DFT (r2SCAN) gives tetragonal La2Au4Al3Sn [P-4m2] a states at the Fermi level of 0.49 per eV per atom.
r²SCAN+SOC gives hexagonal LaCo6Sn4 [P-6m2] a spin magnetisation of 0.54 T.
DFT (r2SCAN) gives rhombohedral CaMgSc4O8 [R3m] a quadrupole coupling size (Mg) of 3.02 MHz and a highest NQR line (Mg) of 0.905 MHz.
hybrid DFT (HSE06) gives a substitutional F impurity at the O site in orthorhombic Ca2VO4Cl [Pbcm] (site multiplicity 8, Wyckoff letter e, coordinates 0.21 0.57 0.03) a transition level above valence band (+1/0) of 2.83 eV and a transition level below conduction band (+1/0) of 2.10 eV.
r²SCAN+U gives monoclinic Ag2ZnFeO4 [P2/m] a density of 6.78 g/cm³.
hybrid DFT (HSE06) gives tetragonal ScV2 [I4/mmm] a calculated band gap of 0.0 eV.
DFT (r2SCAN) gives monoclinic Sc2Zr3Ni2 [C2/m] a nearest neighbours (Zr–Ni) of 2.58 Å and a nearest neighbours (Sc–Ni) of 2.69 Å.
DFT (r2SCAN) gives TlSnF6 [R-3] a bulk modulus of 15 GPa.
DFT (r2SCAN) predicts that tetragonal ScNiAlN [P4/nmm] has a states at the Fermi level of 0.35 per eV per atom.
DFT (r2SCAN) predicts that trigonal BaAl2Ti2O8 [P-3] (T = 300 K) has a lattice thermal conductivity (a) of 4.3 W/(m K), a lattice thermal conductivity (b) of 4.3 W/(m K) and a lattice thermal conductivity (c) of 2.4 W/(m K).
DFT (r2SCAN) predicts that tetragonal RuRh2Pt [I-4m2] has a field gradient's asymmetry (Ru) of 0.00.
hybrid DFT (HSE06) predicts that a Ca interstitial in orthorhombic KCaF3 [Pnma] (remark: further charges may be stable) has a transition level above valence band (+2/0) of 8.08 eV and a transition level below conduction band (+2/0) of 0.89 eV.
DFT (r2SCAN) gives V6ZnGa2 [P-1] a plasma frequency of 2.05 eV, a rms Fermi velocity of 2.06 ×10⁵ m/s, a resistivity times mean free path of 25.6 ×10⁻¹⁶ Ω m², a lowest plasma frequency of 1.58 eV, a highest plasma frequency of 2.42 eV and a resistivity times mean free path along best axis of 18.9 ×10⁻¹⁶ Ω m².
DFT (r2SCAN) predicts that zinc-blende CdS [F-43m] (-0.5% axial strain in the [001] direction) has a volume of 25 Å³ per atom. In experiments on unstrained CdS (F-43m), the volume is 24.81 Å³/atom (diffraction).
DFT (r2SCAN) predicts that α-Li3AlF6 has a density of 2.87 g/cm³, an energy above competing phases of -21 meV/atom and a cohesive energy of 4.83 eV/atom.
DFT (r2SCAN) predicts that cubic NiRhAuSn [F-43m] has a nearest neighbours (Ni–Au) of 2.71 Å, a nearest neighbours (Ni–Sn) of 2.71 Å and a nearest neighbours (Rh–Au) of 2.71 Å.
r²SCAN+U predicts that triclinic Mg2FeV3O11 [P-1] has an electrons per atom (filled shells, Fe 3d) of 5.6, a band centre from the valence band top (filled shells, Fe 3d) of -5.71 eV, an electrons per atom (filled shells, V 3d) of 2.9, a band centre from the valence band top (filled shells, V 3d) of -3.31 eV, an electrons per atom (filled shells, O 2p) of 4.9 and a band centre from the valence band top (filled shells, O 2p) of -2.36 eV.
DFT (r2SCAN) gives the O 1s core level of trigonal BiScUO6 [P-31c] (reference: IrO2, in space group 136) a binding energy from the valence band top of 528.21 eV, a binding energy shift of -1.79 eV, an initial state part of the shift of -2.71 eV and a screening part of the shift of 0.93 eV.
r²SCAN+rVV10 gives Ima2 Sr2In2O5(100) on P-4m2 InGaP2(100) [zincblende (110)] a shortest distance across of 2.06 Å.
DFT (r2SCAN) gives dmitryivanovite (CaAl2O4) (T = 600 K) a frequency below which heat is carried (50%) of 68 cm-1 and a frequency below which heat is carried (90%) of 448 cm-1.
r²SCAN+rVV10 gives 51TiO2–49BaO glass (mol%) (remark: a learned potential made the glass) a density of 4.67 g/cm³.
rev-vdW-DF2 predicts that trigonal Bi2PTe3I3 [P31m] has a formation energy of -0.2 eV per atom.
DFT-PBEsol gives Ca5Bi2O2 [P4/mmm] (remark: doubtful) a static dielectric constant of 22.
DFT (r2SCAN) predicts that rhombohedral Cr2RhC [R-3m] has a magnetic moment of 0.0 μB per atom.